Computed values

ordered Hf₀.₅Ti₀.₅Zn₃ (P6̄m2) by r2SCAN => permittivity at 633 nm (ε1) -0.82, permittivity at 633 nm (ε2) 18
MoPt5Zn4 (P4/mmm) by r2SCAN => states at Fermi level with spin-orbit coupling 0.32 per eV per atom
Ir3 Mg2 Ta1 (Cmmm) by r2SCAN => field gradient Vzz (Ta) -0.72 ×10²¹ V/m², quadrupole coupling size (Ta) 54.9 MHz, highest NQR line (Ta) 11.7 MHz
Co1 Ni2 (Immm) by PBEsol => electron phonon coupling lambda (carriers by spin, minority) 0.29, transport electron phonon coupling (carriers by spin, minority) 0.34
chalcopyrite zinc germanium diarsenide (I4̄2d), Ge-site vacancy, at the chemical potential limit most favorable to the defect by r2SCAN with HSE06 band edges => formation energy with Fermi level at valence band top (charge +2) 1.90 eV, formation energy with Fermi level at valence band top (charge 0) 1.71 eV, formation energy with Fermi level at valence band top (charge -1) 2.94 eV, formation energy with Fermi level at valence band top (charge -3) 4.61 eV, formation energy with Fermi level at valence band top (charge -4) 5.85 eV
Ge1 Rh3 Sn2 (P6̄2m) by r2SCAN => volume 18.7 Å³/atom
MnPt3O6 (Cmmm), neutral O vacancy (3-fold site), 30-atom cell by HISS (remark: not the ground state; doubtful: the moment doesn't fit the electron count, so bands are partly filled on this k-mesh) => calculated widest gap near the Fermi level 0.814 eV, calculated gap between filled and empty levels 0.000 eV, net spin moment of the cell 14.5 μB, largest spin moment on one atom 4.514 μB
scheelite-type calcium molybdenum oxide, temperature: 300 by Boltzmann equation in PET-MAD, on a structure that the potential relaxed and DFT didn't => share of the lattice thermal conductivity that is tunnelling between modes at 300 K by the Boltzmann equation in a learned potential 11.40 %, share of the heat-carrying phonons' scattering that is by four-phonon collisions at 300 K by the Boltzmann equation in a learned potential 6.1 %, free path beyond which half of the heat is carried at 300 K by the Boltzmann equation in a learned potential 11.9 nm, lattice thermal conductivity along a at 300 K by the Boltzmann equation in a learned potential 3.65 W/(m K), lattice thermal conductivity along b at 300 K by the Boltzmann equation in a learned potential 3.65 W/(m K), lattice thermal conductivity along c at 300 K by the Boltzmann equation in a learned potential 3.16 W/(m K) [measured: thermal conductivity 3.95 W/(m K) (in the basal plane, 295 K, quoted from Flournoy and Brixner 1965), thermal conductivity 3.8 W/(m K) (tetragonal, along c, 300 K)]
C₁₀H₁₀Br₂Cl₄N₂O₂U (C2/m) by r2SCAN shifted to the HSE06 gap + spin-orbit coupling => onset of direct absorption at 1 per μm 4.23 eV, calculated onset above band gap 0.26 eV, direct absorption at 589 nm 0.00 per μm, efficiency of an ideal solar cell 0.5 μm thick by direct absorption 0.0 %
germanium (Ge), complex of O at an interstitial site and a substitutional Bi atom by HSE06 => binding energy (positive if they attract) (Fermi level at the valence band's top) -0.03 eV, binding energy (positive if they attract) (Fermi level at mid-gap) -0.03 eV, binding energy (positive if they attract) (between neutral defects) -0.03 eV
Ge1 Nb2 (P6̄2m) by AM05 => density of states within about 0.2 eV of the Fermi level 0.959 states/eV per atom
C₁₆H₁₁IO (P1) by r2SCAN+rVV10 => hole mass (harmonic mean over directions) 2.369 m_e
Ag2SbAlTe4 (I-4) by r2SCAN => lowest optical phonon at the zone centre (negative if imaginary) 21.45 cm⁻¹
MgHf(SO4)3 (R3c) by r2SCAN => gap slope with pressure -5.3 meV/GPa, calculated gap slope with log volume 0.23 eV, hydrostatic bulk modulus 43.4 GPa
Ba1 Ge2 La1 Zn2 (P3̄m1) by PBEsol => formation energy -0.61 eV/atom
F4 O1 Rb2 Se1 (Cmcm) by r2SCAN => bulk over shear modulus 2.12, longitudinal sound speed 3.33 km/s, transverse sound speed 1.79 km/s, mean sound speed 2.00 km/s, Debye temperature 227 K, minimum lattice thermal conductivity 0.56 W/(m K)
P42/mnm MgF2(100) on P-4m2 CdZnTe2(112) [zincblende (110)], fit 3 by r2SCAN+rVV10 => work of separation 0.374 J/m², shortest distance across 2.24 Å, interface dipole 0.278 eV
SnGe11 (C222), neutral Ge vacancy (site 1 of 5), 24-atom cell, Sn-rich by LDA (remark: doubtful: it includes the strain energy of another functional's geometry) => formation energy 2.71 eV
Np3 P4 Rh4 (Immm) by r2SCAN => states at the Fermi level 0.54 per eV per atom
titanium(IV) sulfide (TiS₂) (R3m) by LDA => lowest optical phonon at the zone centre (negative if imaginary) 135.2 cm⁻¹
In2 N3 Ti5 (R3̄m) by r2SCAN => volume 13.3 Å³/atom
Cu1 Nb1 Pd1 Ti1 (P4mm) by r2SCAN => electrons per atom (filled shells, Cu 3d) 9.6, band centre from the Fermi level (filled shells, Cu 3d) -3.48 eV
Nb1 S1 Se3 W1 (P3m1) by r2SCAN+D3(BJ) (remark: without LO-TO splitting) => highest zone-center phonon 387 cm-1
K4 O19 S4 V2 (P1̄) by r2SCAN => bulk modulus 23 GPa